DFT results

Formula & Symmetry & System & Method & Remark & Result & expt. \\
\hline
KMo(CO$_{3}$)$_{2}$ & R-3, rhombohedral & - & r2SCAN meta-GGA & - & ρ 3.29 g/cm³; E$_{compound}$ − E$_{competing}$ phases 62 meV atom⁻¹; E$_{coh}$ 5.56 eV per atom & - \\
B2 TiRu & Pm-3m & - & revPBE & - & density of states within about 0.2 eV of the Fermi energy 0.268 states/eV per atom; mean Fermi speed 6.622 10⁵ m/s; direction-averaged Drude plasma frequency 4.951 eV; bulk resistivity × MFP, directional mean 14.57 10⁻¹⁶ Ω m² & - \\
CaRh$_{6}$BeSi$_{3}$ & P-6m2, hexagonal & - & anisotropic Eliashberg theory in PBEsol & - & anisotropic Eliashberg T$_{c}$ 0.0 K & - \\
GaSi$_{2}$P & Pmm2, orthorhombic & - & r2SCAN meta-GGA & - & cell volume per atom 20 Å³ per atom & - \\
nickel arsenic sulfide & P2$_{1}$2$_{1}$2, orthorhombic & - & a learned potential, on a structure that the potential relaxed and DFT didn't & - & volume of the MLFF-optimized structure without DFT optimization 16.93 Å³ per atom; energy of formation ΔE$_{f}$ from a machine-learned interatomic potential at the geometry optimized with that potential rather than DFT -0.336 eV per atom; ML-potential decomposition energy (negative if stable, structure relaxed by the potential and not by DFT) 95 meV atom⁻¹ & NiAsS (P213): volume 15.28 Å³/atom (diffraction) \\
CsDy$_{2}$Cu$_{3}$S$_{5}$ & Cmcm, orthorhombic & - & r2SCAN meta-GGA & 4f levels left out & theoretical energy gap 1.7 eV & - \\
BaReO$_{3}$N & Pnma, orthorhombic & - & HSE06 hybrid DFT & - & theoretical lowest direct bandgap 4.80 eV; theoretical band gap with SOC 4.77 eV; ρ 6.10 g/cm³; E$_{compound}$ − E$_{competing}$ phases 17 meV atom⁻¹ & - \\
Hf$_{2}$N$_{2}$S & P-3m1, trigonal & pressure: 9 GPa & PET-OMAD-S (machine-learned potential) & - & Tr(κ$_{L}$)/3 at room temperature 22.82 W/m-K; κ$_{L}$ perpendicular to c at room temperature 27.76 W/m-K; c-axis lattice thermal conductivity at room temperature 12.93 W/m-K; average κ$_{L}$ at room temperature (isotopically pure) 23.29 W/m-K & - \\